DFT results

PET-OMat-S (machine-learned potential) predicts that ScRh₂NiB in No. 123 (remark: without LO-TO splitting) has a maximum zone-center phonon frequency (no LO-TO splitting) of 606 1/cm.
PET-MAD-S 1.6+D3(BJ) (machine-learned potential) predicts that C₅As₄ in No. 161 (remark: without LO-TO splitting) has a maximum zone-center phonon frequency (no LO-TO splitting) of 1458 1/cm.
r²SCAN predicts that CaCu5-type NdPt₅ (remark: without LO-TO splitting) has a maximum zone-center phonon frequency (no LO-TO splitting) of 228 1/cm.
HSE06 gives VPt in No. 123 (+1% biaxial strain parallel to (001)) (remark: without LO-TO splitting) a maximum zone-center phonon frequency (no LO-TO splitting) of 238 1/cm.
rVV10 gives VMoS4 in Amm2 (on the lattice of WMoS4) (remark: without LO-TO splitting) a maximum zone-center phonon frequency (no LO-TO splitting) of 400 1/cm.
rVV10 gives TaHfMoS₆ in No. 156 (fixed TaTiMoS₆ cell) (remark: without LO-TO splitting) a maximum zone-center phonon frequency (no LO-TO splitting) of 421 1/cm.
HSE06 gives YHfGe in No. 129 (remark: without LO-TO splitting) a maximum zone-center phonon frequency (no LO-TO splitting) of 187 1/cm.
r²SCAN predicts that YSc₅AlN₇ in No. 160 (-2% axial strain in the [11̄00] direction) (remark: without LO-TO splitting) has a maximum zone-center phonon frequency (no LO-TO splitting) of 702 1/cm.
r²SCAN predicts that 3C-SiC in No. 216 (remark: without LO-TO splitting) has a maximum zone-center phonon frequency (no LO-TO splitting) of 798 1/cm. Experiment gives SiC (F-43m) a highest zone-centre phonon of 797.5 cm⁻¹ (3C (zinc blende), 292 K, FTIR reflectance).
r²SCAN+D3(BJ) gives AlSCl in P3m1 (+1.5% uniaxial strain along [1-100], other dimensions held) (remark: without LO-TO splitting) a maximum zone-center phonon frequency (no LO-TO splitting) of 580 1/cm.
PBE0 gives HfZrO₄ in No. 65 (remark: without LO-TO splitting) a maximum zone-center phonon frequency (no LO-TO splitting) of 796 1/cm.
r²SCAN gives CdHfO₃ in No. 148 (+0.8% biaxial strain parallel to (101̄0)) (remark: without LO-TO splitting) a maximum zone-center phonon frequency (no LO-TO splitting) of 650 1/cm.